First-principles data

HfZnF₆ (R-3) / DD-r2SCANH with spin-orbit coupling / calculated energy band gap 12.31 eV
ordered Mg₀.₂Cd₀.₈Se (I-4) / DD-r2SCANH with spin-orbit coupling / calculated energy band gap 2.28 eV
CuAgI₂ (F-43m) / r2SCAN+D4 / calculated energy band gap 1.52 eV
L12 InPt₃ (Pm-3m) / PW91 / calculated energy band gap 0.00 eV [experiment: band gap = 0 eV (Cu3Au type, a metal, no gap)]
Li₅In₃O₄ (C2/m) / PBEsol+D3(BJ) / calculated energy band gap 0.00 eV
PtGeSe (Pca2₁) / HSE06 hybrid DFT / calculated energy band gap 0.86 eV
NbBiBa₂O₆ (R-3) / HSE06 hybrid DFT / calculated energy band gap 3.16 eV [experiment: NbBiBa2O6 (double perovskite, R-3): band gap = 2.8 eV (film, 300 K, UV-vis-NIR absorption)]
ordered W₀.₅Mo₀.₅O₂ (P2/c) / DFT (PBEsol) / calculated energy band gap 0.00 eV
MnK₃Cl₅ (P6₃/mcm) / r2SCAN+rVV10 / calculated energy band gap 2.86 eV
TaCaF₇ (P2₁/m) / HSE06 hybrid DFT / calculated energy band gap 6.28 eV
zinc-blende AlP (F-43m), under uniaxial strain of +1% in the [001] direction / HSE06@PBE / calculated energy band gap 2.27 eV [experiment: unstrained AlP (sphalerite, F-43m): band gap = 2.5 eV (298 K)]
L12 LaPd3 (Pm-3m), -2.4% biaxial strain in the (001) plane / r2SCAN meta-GGA / calculated energy band gap 0.00 eV [experiment: unstrained LaPd3 (Pm-3m): band gap = 0 eV (a metal, no gap)]
Sn₂CdCl₆ (P-31m) / HSE06@PBE / calculated energy band gap 2.43 eV
CuHS (P-3m1) / HSE06 hybrid DFT / calculated energy band gap 1.27 eV
MgSiO2(OH)2 (Pm) / r2SCAN+D3 / calculated energy band gap 6.02 eV
Mg₂YbSb₂ (P-3m1) / HSE06 hybrid DFT / calculated energy band gap 0.84 eV